Simulation summary

r2SCAN+rVV10 predicts that HfCs2O3 (Cmcm) has a V/N of 25.1 Å^3/atom.
In the lab, AuScGe (P63mc) shows a volume of 18.34 Å³/atom (diffraction). GGA-PBE gives AuScGe (P6_3mc) a V/N of 19.0 Å^3/atom.
When NiTa2 (I4/mcm) is measured, the volume is 15.55 Å³/atom (diffraction). EAM (force field) predicts that CuAl2-type NiTa2 has a V/N of 15.4 Å^3/atom.
Measurements on CuPd (Pm-3m) find a volume of 13.34 Å³/atom (diffraction). GGA-PBEsol predicts that CsCl-type CuPd has a V/N of 13.0 Å^3/atom.
r²SCAN gives BeNa4N2 (R-3m) a V/N of 14.5 Å^3/atom.
GGA-PBE predicts that RuWB4 (Pmmn) has a V/N of 9.2 Å^3/atom.
MS2 predicts that BeNi (Pm-3m) has a V/N of 8.6 Å^3/atom.
In the lab, SiC (P63mc) shows a volume of 10.36 Å³/atom (6-layer polytype, diffraction). PET-OMAD-S (machine-learned potential) gives 6H-silicon carbide a V/N of 10.3 Å^3/atom.
In experiments on CdTi (P4/nmm), the volume is 18.88 Å³/atom (diffraction). r²SCAN gives CdTi (P4/nmm) a V/N of 18.8 Å^3/atom.
r²SCAN gives Zn4Cu5Ni2 (I4/mmm) a V/N of 11.9 Å^3/atom.
MACE-MPA-0 (machine-learned potential) gives Ru2CaSrO6 (Amm2) (uniaxial [001] strain of -0.8%) a V/N of 12.0 Å^3/atom.
PET-OMAD-S (machine-learned potential) gives NbP (P-6m2) a V/N of 15.5 Å^3/atom.
r²SCAN gives Sn3Ba4SiO12 (Im-3m) a V/N of 13.2 Å^3/atom.
Experimentally, NaCl (Fm-3m) has a volume of 21.99 Å³/atom (293 K, diffraction). GGA-PBEsol predicts that sodium chloride (NaCl) has a V/N of 22.0 Å^3/atom.
Experimentally, LiTaO3 (R3c) has a volume of 10.57 Å³/atom (293 K, diffraction). GGA-PBEsol predicts that ferroelectric LiTaO3 (R3c) has a V/N of 10.5 Å^3/atom.
r2SCAN+rVV10 gives BaNaTeF (P4/nmm) a V/N of 27.1 Å^3/atom.